First-principles data

According to PBEsol+DMFT, L12 TiAl3 has an electronic specific heat coefficient of 5.780 mJ/(mol K²). According to DFT (r2SCAN), Ag3PO4 (Pmn2_1, #31) has a vibrational entropy at 50 K of 48.0 J/(mol K), a vibrational entropy at 100 K of 101.6 J/(mol K), a vibrational entropy at 200 K of 180.8 J/(mol K), a vibrational entropy at 298 K of 238.4 J/(mol K), a vibrational entropy at 600 K of 356.0 J/(mol K) and a vibrational entropy at 1000 K of 452.0 J/(mol K). Measurements on Ag3PO4 (cubic, P-43n) find a standard entropy of 258 J/(mol K) (298 K). At the DFT (r2SCAN) level, SrAuIn2 (Cmcm, #63) shows a formation energy relative to the convex hull of 5 meV/atom, an E_coh per atom of 3.14 eV per atom, a density of states at the Fermi energy of 0.31 per eV per atom, a Sommerfeld parameter γ from the bare DOS at EF of 2.92 mJ/(mol K²), a calculated density of 8.37 g/cm^3 and a ΔHf (incl. SOC) of -0.649 eV per atom. At the DFT (r2SCAN) level, La3WO6(BO3) (P6_3, #173) shows a vibrational entropy at 50 K of 25 J/(mol K), a vibrational entropy at 100 K of 84 J/(mol K), a vibrational entropy at 200 K of 199 J/(mol K), a vibrational entropy at 298 K of 293 J/(mol K), a vibrational entropy at 600 K of 496 J/(mol K) and a vibrational entropy at 1000 K of 662 J/(mol K). At the DFT (r2SCAN) level, Y6Pt2N (P2_1/c, #14) shows a formation energy relative to the convex hull of 24 meV/atom, an E_coh per atom of 5.62 eV per atom, a density of states at the Fermi energy of 1.00 per eV per atom, a Sommerfeld parameter γ from the bare DOS at EF of 21.24 mJ/(mol K²), a calculated density of 7.18 g/cm^3 and a ΔHf (incl. SOC) of -1.078 eV per atom. At the DFT (r2SCAN) level, La4NiRh3 (Pmm2) shows a formation energy relative to the convex hull of 20 meV/atom, an E_coh per atom of 5.25 eV per atom, a density of states at the Fermi energy of 0.42 per eV per atom, a Sommerfeld parameter γ from the bare DOS at EF of 7.92 mJ/(mol K²) and a calculated density of 8.17 g/cm^3. According to DFT (r2SCAN), Zr4Ni2In5 (P2/m, #10) has a formation energy relative to the convex hull of 13 meV/atom, an E_coh per atom of 4.46 eV per atom, a density of states at the Fermi energy of 0.45 per eV per atom, a Sommerfeld parameter γ from the bare DOS at EF of 11.6 mJ/(mol K²) and a calculated density of 7.85 g/cm^3. According to DFT (r2SCAN), HfNbIr2 (P4/mmm) has a formation energy relative to the convex hull of 94 meV/atom, an E_coh per atom of 7.49 eV per atom, a density of states at the Fermi energy of 0.75 per eV per atom, a Sommerfeld parameter γ from the bare DOS at EF of 7.12 mJ/(mol K²), a calculated density of 16.46 g/cm^3 and a ΔHf (incl. SOC) of -0.730 eV per atom. At the PET-OMAD-S (machine-learned potential) level, NbPtGa (F-43m, #216) shows a lowest q = 0 optical phonon frequency ν_opt (minus sign if imaginary) of 193.9 1/cm, an average linear thermal expansion coefficient at 300 K of 7.506 10⁻⁶/K, an average Grüneisen parameter at 300 K of 1.734, a constant-pressure heat capacity at 300 K of 71.31 J/(mol K) and an entropy S at T = 298.15 K of 97.65 J/(mol K). According to DFT (r2SCAN), Zr3AlN (Cmcm, #63) has a heat capacity Cv at 50 K of 18.0 J/(mol K), a heat capacity Cv at 100 K of 55.5 J/(mol K), a heat capacity Cv at 200 K of 94.0 J/(mol K), a heat capacity Cv at 298 K of 108.5 J/(mol K), a heat capacity Cv at 600 K of 120.0 J/(mol K) and a heat capacity Cv at 1000 K of 123.0 J/(mol K). According to DFT (r2SCAN), Y3CoAl3Ge2 (P-62m) has a formation energy relative to the convex hull of 0.0 meV/atom, an E_coh per atom of 4.73 eV per atom, a density of states at the Fermi energy of 0.27 per eV per atom, a Sommerfeld parameter γ from the bare DOS at EF of 5.67 mJ/(mol K²) and a calculated density of 5.32 g/cm^3. According to DFT (r2SCAN), Pd2Au3In3 (P-62m, #189) has a formation energy relative to the convex hull of 14 meV/atom, an E_coh per atom of 3.57 eV per atom, a density of states at the Fermi energy of 0.20 per eV per atom, a Sommerfeld parameter γ from the bare DOS at EF of 3.84 mJ/(mol K²), a calculated density of 12.93 g/cm^3 and a ΔHf (incl. SOC) of -0.361 eV per atom. At the r²SCAN+rVV10 level, AuIBr3 (P1, #1) shows a formation energy relative to the convex hull of 63 meV/atom, an E_coh per atom of 2.02 eV per atom, a density of states at the Fermi energy of 0.09 per eV per atom, a Sommerfeld parameter γ from the bare DOS at EF of 1.00 mJ/(mol K²), a calculated density of 5.74 g/cm^3 and a ΔHf (incl. SOC) of -0.081 eV per atom. According to PBEsol+DMFT, MgRu2B2 (P4/mbm) has an electronic specific heat coefficient of 6.910 mJ/(mol K²). According to DFT (r2SCAN), Co2Ir (Cmcm, #63) has a formation energy relative to the convex hull of 37 meV/atom, an E_coh per atom of 5.49 eV per atom, a density of states at the Fermi energy of 0.86 per eV per atom, a Sommerfeld parameter γ from the bare DOS at EF of 6.09 mJ/(mol K²), a calculated density of 14.1 g/cm^3 and a ΔHf (incl. SOC) of 0.031 eV per atom. At the DFT (r2SCAN) level, amorphous Ti37Zr27B20Si16 (remark: a learned potential made the glass) shows a DOS at EF of 0.75 per eV per atom and a γ_bare of 2.2 ×10⁻⁴ k_B/K per atom. According to PBEsol+DMFT, Ti2CrIr (Fm-3m, #225) has an electronic specific heat coefficient of 12.020 mJ/(mol K²). At the DFT (r2SCAN) level, Ta5Nb6Mo (Cmmm) shows a formation energy relative to the convex hull of 29 meV/atom, an E_coh per atom of 7.02 eV per atom, a density of states at the Fermi energy of 1.24 per eV per atom, a Sommerfeld parameter γ from the bare DOS at EF of 35.2 mJ/(mol K²), a calculated density of 12.1 g/cm^3 and a ΔHf (incl. SOC) of -0.017 eV per atom. According to r²SCAN+rVV10, amorphous Sb38Se57S5 (remark: a learned potential made the glass) has a lattice vibrational entropy at 300 K of 5.33 k_B per atom and a ZPE of 22.5 meV/atom. According to DFT (r2SCAN), CeSm4N5 (I4/m, #87) has a density of states at the Fermi energy of 0.29 per eV per atom, a Sommerfeld parameter γ from the bare DOS at EF of 6.8 mJ/(mol K²) and a calculated density of 8.41 g/cm^3. At the r²SCAN+U level, ZnCrRhO4 (Imma) shows a heat capacity Cv at 50 K of 11.9 J/(mol K), a heat capacity Cv at 100 K of 41.3 J/(mol K), a heat capacity Cv at 200 K of 95.2 J/(mol K), a heat capacity Cv at 298 K of 127.4 J/(mol K), a heat capacity Cv at 600 K of 160.3 J/(mol K) and a heat capacity Cv at 1000 K of 169.4 J/(mol K). According to PBEsol+DMFT, cubic NbC (+3.38% shear strain between [110] and [001]) has an electronic specific heat coefficient of 1.836 mJ/(mol K²). In experiments on NbC (Fm-3m), the Sommerfeld coefficient is 3 mJ/(mol K²) (from the normal state's heat capacity, on a pressed powder). According to PBEsol+DMFT, La2Ru3Co (R-3m) has an electronic specific heat coefficient of 26.118 mJ/(mol K²). At the r²SCAN+rVV10 level, GeP (R3m, #160) shows a heat capacity Cv at 50 K of 10.6 J/(mol K), a heat capacity Cv at 100 K of 22.8 J/(mol K), a heat capacity Cv at 200 K of 37.8 J/(mol K), a heat capacity Cv at 298 K of 43.6 J/(mol K), a heat capacity Cv at 600 K of 48.2 J/(mol K) and a heat capacity Cv at 1000 K of 49.2 J/(mol K). Experimentally, GeP (C2/m) has a heat capacity of 44.36 J/(mol K) (298.15 K, low-temperature calorimetry).